Formula  Symmetry  System  Theory  Remark  Calculated E$_{gap}$ [eV]  expt.
AlBAs2  P-4m2  -  GW (G0W0@PBE)  -  1.2  -
monoclinic barium magnesium disilicate  -  -  hybrid DFT (HSE06)  -  6.2  Ba2MgSi2O7 (phase not stated): band gap 7.44 eV (approximate, host of Eu-doped phosphor, photoluminescence excitation)
cubic antiperovskite Rb$_3$OBr  -  -  DD-r2SCANH with spin-orbit coupling  -  3.3  -
GdPtHgCd  F$\bar{4}$3m  uniaxial strain ε = +1.6% along [111]  DFT (PBE)  -  0.0  -
3C-silicon carbide  F$\bar{4}$3m  +2% strain along [110], no Poisson relaxation  GFN1-xTB (tight binding)  -  1.9  unstrained SiC (3C, F-43m): band gap 2.2 eV (298 K)
layered lithium cobalt oxide  R$\bar{3}$m  pressure: 15 GPa  PBE0  -  5.1  -
NbCd$_3$  Pm$\bar{3}$m  -  DFT (r2SCAN)  -  0.0  -
SbSI (antimony sulfoiodide)  Pnma  -  an optimally tuned hybrid with spin-orbit coupling  -  2.2  optical gap 1.95 eV (paraelectric, 300 K, optical absorption edge)
CuMnO(PO$_4$)  C2/c  -  r2SCANh  -  1.5  -
calcite lutetium borate  R$\bar{3}$c  -  vdW-DF-cx  -  5.1  -
PbPoO$_3$  P4$_1$  -  hybrid DFT (HSE06)  -  3.0  -
Cs$_2$Au$_2$P$_2$S$_6$  C2/m  -  hybrid DFT (HSE06)  -  2.7  -
Pb$_2$SnSe$_3$  I4/mmm  -  hybrid DFT (HSE06)  doubtful: the step to a band edge, which was taken from another method's bands, may not hold here  0.0  Pb2SnSe3 (alloy, Fm-3m): band gap 0.1 eV (film, doped, 2 K, infrared Landau-level magneto-spectroscopy)
BeZnSe$_2$  R3m  -  PBE0@PBE  -  4.1  -
AgBiS2  P-3m1  -  DD-r2SCANH with spin-orbit coupling  -  0.9  AgBiS2 (alloy, Fm-3m): band gap 0.98 eV (295 K, UV-Vis-NIR absorption)
rock-salt ScN  Fm-3m  +2% uniaxial strain along [001]  DFT (PBE)  -  0.0  unstrained ScN (Fm-3m): band gap 0.9 eV
defect chalcopyrite HgIn$_2$Te$_4$  -  -  hybrid DFT (HSE06)  -  1.3  band gap 0.86 eV (defect chalcopyrite, 298 K, structure assignment uncertain)
CsPtTl  P6$_3$/mmc  -  DFT (PBE)  -  0.0  -
SmBi (samarium bismuthide)  Fm$\bar{3}$m  -  hybrid DFT (HSE06)  4f levels left out  0.0  -
RbLiAl$_2$Se$_4$  P3$_1$  -  HSEsol  -  3.7  -
TlTaKrCl$_6$  F$\bar{4}$3m  -  an optimally tuned hybrid with spin-orbit coupling  -  5.2  -
AlN (aluminum nitride)  -  (0001) biaxial strain, ε = +1%  LDA (VWN)  -  4.0  unstrained AlN (wurtzite, P63mc): band gap 6.28 eV (300 K)
CuGaBr$_4$  P$\bar{4}$2c  -  hybrid DFT (HSE06)  -  3.4  -
Cs2Pt3Po4  C2/m  -  r2SCAN+rVV10  -  0.7  -
MnFePd$_3$  I4$_1$/amd  -  DFT (r2SCAN)  -  0.0  -
CaH  P4/nmm  -  r2SCAN+rVV10  -  0.0  -
CuZnGeSi2As5  P1  -  hybrid DFT (HSE06)  -  1.1  -
BaAgAuTe$_2$  Pnma  -  r2SCAN+rVV10  -  0.7  -
Li$_6$MoN$_4$  P4$_2$/nmc  -  DD-r2SCANH with spin-orbit coupling  -  4.6  -
Rb3Sb7  P63  -  DFT (r2SCAN)  -  1.4  -
SbOBr  C2/m  -  hybrid DFT (HSE06)  -  2.8  -
As$_2$O$_5$ (arsenic pentoxide)  C2/c  -  hybrid DFT (HSE06)  -  4.0  -